HSE06+D3 run on GeCl3 (#148) (remark: doubtful) finished: hole effective mass m_h* harmonically averaged over directions = 2.452 m₀
DFT (r2SCAN) run on Pd4InSi (#62), (103)-oriented surface finished: surface energy γ = 1.38 J/m²
DFT (PBEsol) run on NaSnF2I (P21/m) finished: hole effective mass m_h* harmonically averaged over directions = 1.117 m₀
r²SCAN+rVV10 run on MgZn3S3Se (#38) finished: cell volume per atom = 20.9 A^3/atom
r²SCAN+SOC run on Ag5(AsO4)F2 (#38), hole carriers (remark: The undoped crystal's own electrons and holes change the coefficient by 10 μV/K or more up to 10²⁰ per cm³ at 300 K, up to 10²⁰ at 600 K and up to 10²¹ at 900 K, and the second set's often at heavier doping and lower temperature too. Those values, of which some even have their sign reversed, hang on the gap, and on giving electrons and holes the same relaxation time. r2SCAN usually makes a gap too narrow. HSE06 gives these bands a gap of 1.15 eV) finished: largest ratio of power factor to scattering time at room temperature = 15 ×10¹⁰ W/(m K² s), largest ratio of power factor to scattering time at 600 K = 25 ×10¹⁰ W/(m K² s), largest ratio of power factor to scattering time at 900 K = 23 ×10¹⁰ W/(m K² s)
DFT (r2SCAN) run on La3Rh2Cu2Si4 (Immm) finished: electric field gradient V_zz at Rh = 12.6 ×10²¹ V/m², EFG asymmetry parameter η at the Rh site = 0.17, electric field gradient V_zz at Cu = -0.55 ×10²¹ V/m², EFG asymmetry parameter η at the Cu site = 0.65, abs(C_Q) for Cu = 2.93 MHz, highest nuclear quadrupole resonance frequency of copper = 1.56 MHz
Boltzmann equation in the hybrid HSE06 run on KGa5SnAsP5 (#156), temperature: 300 finished: average lattice thermal conductivity at room temperature from the Boltzmann transport equation (HSE06) = 10.95 W/m·K, HSE06 lattice thermal conductivity along the least conductive direction at room temperature = 1.70 W/m·K, κ_lat anisotropy (most conductive over least conductive direction) at room temperature in HSE06 = 9.2, mean relative phonon linewidth at room temperature (HSE06) = 0.7 %, wave-like tunneling fraction of κ_L at room temperature from the Boltzmann transport equation with HSE06 = 0.90 %
r²SCAN shifted to the HSE06 gap+SOC run on CsBi(SO4)2 (#148) finished: refractive index for 589 nm light polarised normal to the c axis = 1.75, refractive index n in the crystallographic c direction at λ = 589 nm = 1.77
HSE06+BSE run on AlB2N3 (#186), -0.5% biaxial strain in the (0001) plane finished: lowest direct exciton binding energy = 0.395 eV, E_X (lowest bright state) = 6.107 eV, index of refraction at 589 nm (excitons included) = 2.187
DFT (r2SCAN) run on Sr2LaTaO6 (#12) finished: stiffness coefficient c11 = 229 GPa, stiffness coefficient c12 = 63.2 GPa, stiffness coefficient c13 = 104 GPa, stiffness coefficient c22 = 207 GPa, stiffness coefficient c23 = 114 GPa, stiffness coefficient c33 = 224 GPa
DFT (r2SCAN) run on Y7Co2Se2 (#44) finished: plasma frequency = 1.06 eV, rms Fermi velocity ⟨v_F²⟩^(1/2) = 1.30 ×10⁵ m/s, product of electrical resistivity ρ and carrier mean free path λ = 64.8 ×10⁻¹⁶ Ω m², minimum unscreened plasma frequency = 0.48 eV, ħω_p (max) = 1.55 eV, ρ_0λ along the best axis = 34.6 ×10⁻¹⁶ Ω m²
r²SCAN (on a learned potential's structures, which DFT didn't relax again where its forces were small, with any size correction from that potential's own relaxations) run on β-K2SO4-type barium orthosilicate, ion: H, by: interstitial, directions: 3 finished: 3D migration barrier of interstitial H = 0.92 eV
r²SCAN+rVV10 run on 1T-vanadium disulfide finished: on-site magnetic moment m_V = 1.04 μ_B, on-site magnetic moment m_S = -0.10 μ_B
r²SCAN+rVV10 run on Zn3SeO4F4 (#10) finished: net magnetic moment μ = 0.00 μ_B/atom
DFT (r2SCAN) run on melt-quenched amorphous La0.47Al0.28Hf0.25Ox (remark: a learned potential made the glass) finished: static k value = 18.8
SOGGA11 run on Cr2TiTe2Se2 (#8), -0.5% uniaxial strain along [100] finished: DOS near E_F (about ±0.2 eV) = 0.616 states/eV per atom, spin polarization P close to the Fermi level = 38.88 %, largest local spin magnetic moment μ_spin = 3.090 μ_B
DFT (r2SCAN) run on Ta6Nb5Au (#71) finished: mean Bader atomic volume of tantalum = 18.1 Å³, mean Bader atomic volume of niobium = 16.7 Å³, mean Bader atomic volume of gold = 22.7 Å³
DFT (r2SCAN) run on Fe3Co4Pt (#123) finished: formation energy from the elements = -0.16 eV per atom
DD-r²SCANH run on AuGaSe2 (P42/m), neutral Au-on-Se antisite, 32-atom cell finished: calculated largest E_g near the Fermi energy = 1.687 eV, M_tot per cell = 1 μ_B, largest local spin magnetic moment μ_spin = 0.122 μ_B
DFT (r2SCAN) run on Rb3CdH5 (#140) finished: formation energy from the elements = -0.25 eV per atom
DFT (r2SCAN) run on RaMgF4 (Cmc21) finished: m_h* (∥ a) = 5.0 m₀, m_h* (∥ c) = 5.0 m₀, b-axis hole effective mass = 8.3 m₀
DFT (r2SCAN) run on RhIrGaAl (#99) finished: imaginary dielectric function ε_2 (interband only) at 0.5 eV = 19, imaginary dielectric function ε_2 (interband only) at 0.75 eV = 26, imaginary dielectric function ε_2 (interband only) at 1 eV = 24, imaginary dielectric function ε_2 (interband only) at 1.25 eV = 22, imaginary dielectric function ε_2 (interband only) at 1.5 eV = 19, imaginary dielectric function ε_2 (interband only) at 2 eV = 15
DFT (PBEsol) run on ZnIn2SSe3 (#1) finished: cell volume per atom = 25.7 A^3/atom
DFT (r2SCAN) run on CsPO3 (cesium metaphosphate) (#62) finished: electric field gradient V_zz at Cs = 8.70 ×10²¹ V/m², EFG asymmetry parameter η at the Cs site = 0.03, abs(C_Q) for Cs = 0.721 MHz, highest nuclear quadrupole resonance frequency of cesium = 0.155 MHz, electric field gradient V_zz at P = -8.51 ×10²¹ V/m², EFG asymmetry parameter η at the P site = 0.53
DFT-LDA run on CoIn2 (I4/mcm) finished: cell volume per atom = 17.6 A^3/atom; vs experimental value: CoIn2 (Fddd): volume 18.46 Å³/atom (diffraction)
DFT (r2SCAN) run on Sc2Se3 (scandium(III) selenide) (#70) finished: hole effective mass m_h* harmonically averaged over directions = 0.352 m₀
rev-vdW-DF2 run on MnRhCl6 (#5), 2D sheet, 2 layers finished: E_vac − E_VBM = 6.41 eV
DFT (r2SCAN) run on SrPd3AgAu (P-6m2) finished: mean Bader atomic volume of strontium = 18.4 Å³, mean Bader atomic volume of palladium = 20.0 Å³, mean Bader atomic volume of silver = 18.1 Å³, mean Bader atomic volume of gold = 21.2 Å³
DFT (r2SCAN) run on La2Ir4ZnSi3 (P-4m2) finished: CIE 1976 lightness = 77, CIE a* = -2, CIELAB b* = 5, chroma C* = 6
r²SCAN+rVV10 run on AuI (gold(I) iodide) (#138) finished: bulk modulus K = 18 GPa; vs experimental value: bulk modulus 18.1 GPa (295 K, synchrotron powder XRD in a diamond-anvil cell to 3.3 GPa)
DFT (r2SCAN) run on HfPd6Al (#123), Ta_Hf, 1 in 4 finished: energy of substitution = 1.29 eV
r²SCAN+rVV10 run on Pm-3m SrMg(110) on Fm-3m Ni(110) finished: separation work = 2.82 J/m², shortest nearest-neighbor distance across the interface = 2.63 Å, Φ(film) − Φ(substrate) = -1.48 eV